## Bi2In2Te5 [#164]
r2SCAN+rVV10 results
ρ_calc: 7.30 g/cm^3

## AsO2 (arsenic dioxide) [#11]
r2SCAN+rVV10 results
density of states effective mass of holes: 2.7 m0
effective density of states for holes at room temperature: 1.1e+20 per cm³
ΔE(VB1–VB2): 0.00 eV

## Mg2Mn3ScS8 [#12]
DFT-r2SCAN results
n(Mn 3d) per atom summed over filled states: 5.2
normalized first moment of the occupied Mn 3d projected density of states about E_F: -3.44 eV
n(Sc 3d) per atom summed over filled states: 1.6
n(S 3p) per atom summed over filled states: 5.0
normalized first moment of the occupied S 3p projected density of states about E_F: -3.13 eV

## NHS7 [#62]
r2SCAN+rVV10 shifted to the HSE06 gap results
static refractive index n(0): 2.17
optical permittivity ε_opt: 4.73
index of refraction n for 589 nm light: 2.27
zero-frequency electronic birefringence Δn(0): 0.377
birefringence at a wavelength of 589 nm: 0.438
V_d: 17

## TaWC2 [#194], isolated O solute atom
DFT-r2SCAN results
C-site substitutional solution enthalpy of O: -2.50 eV
heat of solution of oxygen on the carbon sublattice at the solubility limit: 1.42 eV
volume change per O atom substituting for C: 4.1 Å3

## Sr3BiO5 [#11]
DFT-r2SCAN results
E_form: -2.41 eV atom⁻¹

## PuAl3 [#221]
DFT (LDA) results
polycrystalline shear wave velocity: 3.111 km s⁻¹
elastic Debye temperature θ_D: 388.8 K

## HfTaZn4 [#216]
DFT-r2SCAN results
remark: The state that began with all its spins parallel has moments of quite other sizes, and lies 20 meV per spin above this order in r2SCAN, which is far more than in the model. So its spins don't follow the model, and none of these values can be relied on
average spin moment per Hf atom including induced moments: 0.44 Bohr magnetons
average spin moment per Ta atom including induced moments: 0.93 Bohr magnetons

## Sc4ZrCu [#123]
DFT-r2SCAN results
resistivity ρ at 300 K: 93.9 micro-ohm cm

## Rb2SrP4O12 [#82]
DFT-r2SCAN results
calculated E_g^dir: 6.56 eV

## P43212 Y2Ge2O7(100) on I41/amd ZrSiO4(100)
r2SCAN+rVV10 with HSE06 band edges results
valence band offset E_v(Y2Ge2O7) − E_v(ZrSiO4): -0.45 eV
conduction band offset E_c(Y2Ge2O7) − E_c(ZrSiO4): -1.11 eV

## VPd5As [#123], Zn at the Pd position (Zn_Pd) (11-fold site), site fraction 1/20
DFT-r2SCAN results
D(E) averaged from about 0.4 eV below to about 0.4 eV above E_F: 0.540 states/eV per atom
spin polarization P close to the Fermi level: 49.38 %
net spin magnetic moment per cell: 9.369 Bohr magnetons
max. atomic spin moment m_s: 2.176 Bohr magnetons

## Ti3ON [#161]
PBEsol+DMFT at 600 K results
smaller of the magnetic-ion shares of the valence and conduction band edge states in DMFT, taken as 0 when no gap exists or a wide band sets it: 0.00 %

## spinel Y2MgTe4
r2SCAN+rVV10 results
ΔE(VB1–VB2): 0.00 eV

## In2Se3 (diindium triselenide) [#164]
DFT-HSE06 results
calculated E_g^dir: 1.17 eV
experiment: In2Se3 (phase not stated): smallest direct gap = 1.42 eV (direct)

## Co3Cu [#187], (0001) in-plane biaxial strain of -1.6%
MEAM (force field) results
total energy per atom referenced to zero strain: 6.491 meV atom⁻¹
average in-plane stress (tensile positive): -5.915 GPa

## ZrCu2Zn [#225]
PET-MAD-S 1.6 (machine-learned potential) results
volume: 14.6 Å3/atom
experiment: volume = 14.75 Å³/atom (diffraction)

## Ca2CuO3 (dicalcium cuprate) [#71], (100) in-plane biaxial strain of -2%
DFT-PBEsol results
D(E) averaged from about 0.2 eV below to about 0.2 eV above E_F: 0.112 states/eV per atom
total energy per atom referenced to zero strain: 11.99 meV atom⁻¹
average in-plane stress (tensile positive): -8.127 GPa

## Cd4SnSiO8 [#216]
DFT-PBEsol results
remark: without LO-TO splitting
highest optical phonon frequency at Γ: 742 cm⁻¹

## KGdTe2 [#166]
r2SCAN+rVV10 results
electron effective mass m*: 0.63 m0

## Ca4ZnSn2 [#166]
DFT-r2SCAN results
elastic shear modulus: 26.4 GPa
Young's modulus: 63.3 GPa
Poisson's ratio: 0.20
ρ_calc: 3.59 g/cm^3
bulk modulus (K): 35.2 GPa
universal anisotropy factor A_U: 0.00

## Li2CuO2 [Immm]
r2SCAN+U results
ΔE_hull: 0.0 meV atom⁻¹
ρ_calc: 3.74 g/cm^3
experiment: density = 3.68 g/cm³ (single crystal, X-ray diffraction)

## Ca2SnS3 [#164]
DFT-r2SCAN results
E_form: -1.74 eV atom⁻¹

## AcP [Fm-3m], temperature: 300, bands: hse06, carriers: electrons, doping: 19
phonons at Γ and the response to a field (r2SCAN) results
static dielectric constant used in AMSET: 45.0
effective POP energy: 32 meV